DFT results

C12H10Br2O6 (P21/c) was studied in r2SCAN+rVV10, where its distance to the convex hull equals 297 meV atom⁻¹, its E_coh per atom equals 4.87 eV/atom and its D_calc equals 2.01 g cm⁻³. the orthorhombic MgCa₃Te₄ (201) surface (Cmmm) (Te-terminated, with Ca₃MgTe₂ beneath, from the bulk band edges) was studied in r2SCAN+rVV10, where its E_vac − E_CBM equals 2.72 eV. Within r2SCAN with spin–orbit coupling, mobile electrons in monoclinic V₄SnO₁₂ (C2) (remark: The electrons are so heavy that they may hop rather than move in bands, which the calculation assumes) is found to have a maximum power factor per unit relaxation time (PF/τ) at 300 K of 8.3 ×10¹⁰ W/(m K² s), a maximum power factor per unit relaxation time (PF/τ) at 600 K of 9.0 ×10¹⁰ W/(m K² s) and a maximum power factor per unit relaxation time (PF/τ) at 900 K of 9.3 ×10¹⁰ W/(m K² s). Within r2SCAN, V4W2Ga3C3 (C2/c) is found to have a mean atomic volume of 12.2 Å³/atom. Ba2Ca(BO3)2 (C2/m) was studied in r2SCAN with HSE06 band edges (remark: only lower bounds), where its p-type Fermi-level pinning energy relative to the valence band maximum equals 0.32 eV and its depth of the n-type pinning level below E_C equals 0.58 eV. YMgCo4 (F-43m) was studied in r2SCAN, where its mean Bader effective charge Q_B of Y equals 1.48 e, its mean Bader effective charge Q_B of Mg equals 1.54 e and its mean Bader effective charge Q_B of Co equals -0.75 e. ZnNiSnO4 (Imma) (at 300 K) was studied in r2SCAN+U, where its phonon thermal conductivity in the a direction inside one 100 nm grain equals 8.2 W/(m·K), its b-axis κ_ph within one 100 nm crystallite equals 12 W/(m·K) and its phonon thermal conductivity in the c direction inside one 100 nm grain equals 8.5 W/(m·K). Within HSE06, HfTaV (Imma) is found to have a calculated band gap E_g of 0.00 eV. A neutral Ta vacancy defect (v_Ta) in AlTa₃C₂ MAX phase (Wyckoff position 4f (1/3, 2/3, 0.13), Ta-rich conditions) was studied in r2SCAN, where its formation energy E_f equals 3.99 eV. Within r2SCAN, SrCaSn6 (P4/mmm) is found to have a ⟨ε_2^inter⟩ (800–2500 nm) of 90. orthorhombic BiLiK₂ (Cmcm) was studied in HSE06, where its enthalpy of formation equals -0.50 eV/atom. cubic TlLi₃ (Fm3̄m) ((111) biaxial strain, ε = +1%) was studied in PBEsol, where its mean atomic volume equals 18.2 Å³/atom. As measured, unstrained TlLi3 (Fm-3m) has a volume of 18.55 Å³/atom (diffraction).